DFT results

formula; symmetry; case; experiment; theory; remark; result
HfTiN₂; P6₃/mmc; -; -; r2SCAN; -; "density 9.88 g/cm^3; E_hull (compound itself excluded from the hull) 51 meV/atom; E_coh per atom 7.03 eV/atom; density of states at the Fermi energy 0.03 per eV per atom"
TlReCl₆; R3̄; -; -; r2SCAN; -; "Curie temperature TC 236 K; mean-field estimate of the ordering temperature 310 K; Weiss constant θ 310 K; spin wave (SW) bandwidth WSW 159 meV"
MgRuCuGa; F4̄3m; -; -; r2SCAN; -; "reflectivity at 450 nm 42 %; reflectivity at 550 nm 49 %; reflectivity at 633 nm 55 %; reflectivity at 650 nm 57 %"
SrPb₂Br₆·5H₂O; C2/c; -; -; r²SCAN + spin-orbit coupling; -; r²SCAN energy gap with spin-orbit interaction 3.24 eV
CaLaAu₂; Fm3̄m; -; -; mBEEF; -; "DOS near EF (about ±0.2 eV) 0.681 states/eV per atom; average electron speed at the Fermi level 5.761 10⁵ m/s"
KTlBeBr₄; P2₁/m; -; -; r²SCAN+rVV10; -; "effective electron mass in the b direction 1.3 m_e; me* at 11° from a 2.4 m_e; me* at 11° from the ab-plane normal 2.9 m_e"
Ca₂AlRuO₆; C2/m; -; -; r2SCAN; -; "⟨V_Bader⟩(Ca) 11.2 Å^3; ⟨V_Bader⟩(Al) 3.1 Å^3; ⟨V_Bader⟩(Ru) 9.5 Å^3; ⟨V_Bader⟩(O) 12.0 Å^3"
tetragonal GeO₂(101) on AlInN₂(010) [wurtzite (10-10)], fit 3; -; -; -; r²SCAN+rVV10; -; "interface separation energy 1.19 J m-2; minimum interfacial distance 1.98 angstrom; interfacial dipole energy 1.25 eV"
In₂S; P31m; -; -; r²SCAN+rVV10; -; "root-mean-square displacement of In along one axis at 298 K 0.155 angstrom; root-mean-square displacement of S along one axis at 298 K 0.141 angstrom"
ZnTiN₂; Pna2₁; p-type conduction; -; r²SCAN + spin-orbit coupling; -; "highest power factor normalised by the relaxation time at 300 K 22 ×10¹⁰ W/(m K² s); highest power factor normalised by the relaxation time at 600 K 46 ×10¹⁰ W/(m K² s); highest power factor normalised by the relaxation time at 900 K 62 ×10¹⁰ W/(m K² s)"
Na₂LiAgCl₄; Imma; -; -; r2SCAN; -; "E_hull 19 meV/atom; E_coh per atom 3.18 eV/atom; density 3.03 g/cm^3"
ScPt₅P; P4/mmm; -; -; PBEsol; -; "elastic stiffness c33 380.4 GPa; elastic stiffness c44 68.69 GPa; Hill-averaged Poisson ratio 0.336; longitudinal sound speed in the polycrystalline material 4.623 km s⁻¹; speed of sound (shear waves, polycrystal) 2.298 km s⁻¹; elastic-constant Debye temperature TD 309.4 K"
1T-PdSe2; P-3m1; at 1 GPa; PdSe2 (orthorhombic puckered pentagonal layered, Pbca) at ambient pressure: highest zone-centre phonon = 271.5 cm⁻¹ (300 K, Raman); rVV10; without LO-TO splitting; ω_max(Γ) 210 1/cm
Au₃Sb; Pmmn; -; -; r2SCAN; -; ρλ product along the least favorable axis 14.5 ×10⁻¹⁶ Ω m²
C₁₆H₆F₄N₄; P2₁/c; -; -; HSE06; -; calculated bandgap energy 3.53 eV
LuGaTeO6; P312; -; -; r2SCAN; -; "in-plane (ab) electron effective mass 0.42 m_e; me*[001] 0.46 m_e"
Pd₇Sn; Fm3̄m; -; -; the RPA on formation and cohesion (on r²SCAN's orbitals); from white Sn; formation energy in the random phase approximation -0.329 eV/atom
LaPt₂AgSi₂; P3̄m1; -; -; r2SCAN; -; c-axis resistivity scaling figure of merit (ρ0λ) 26.12 10⁻¹⁶ Ω m²
Sr₂Ir₁₂Si₇; P3̄; -; -; r2SCAN; -; DOS at EF with SOC 0.46 per eV per atom
YPt₂In₇; I4/mmm; -; -; r2SCAN; -; V/N 23.2 Å^3/atom
Ti4RhCu; Cmmm; -; -; HSE06; -; formation energy from the elements -0.41 eV/atom
PrBO3; Pnma; interstitial O; -; r²SCAN with HSE06 band edges; further charges may be stable; "no-phonon line energy for electron trapping by the defect in charge state 0 3.65 eV; lattice relaxation energy for electron capture by the 0 charge state 3.81 eV"
SrPd₂Bi₂; P4/nmm; -; -; r²SCAN+rVV10; -; "Pd 4d electron count per atom (filled states) 9.4; centroid of the occupied Pd 4d PDOS (EF = 0) -3.04 eV; Bi 6s electron count per atom (filled states) 1.8; centroid of the occupied Bi 6s PDOS (EF = 0) -11.21 eV; Bi 6p electron count per atom (filled states) 3.6; centroid of the occupied Bi 6p PDOS (EF = 0) -3.06 eV"
Bi₂ScAlO₆; R3; -; -; r²SCAN+D3(BJ); -; static dielectric constant 45.0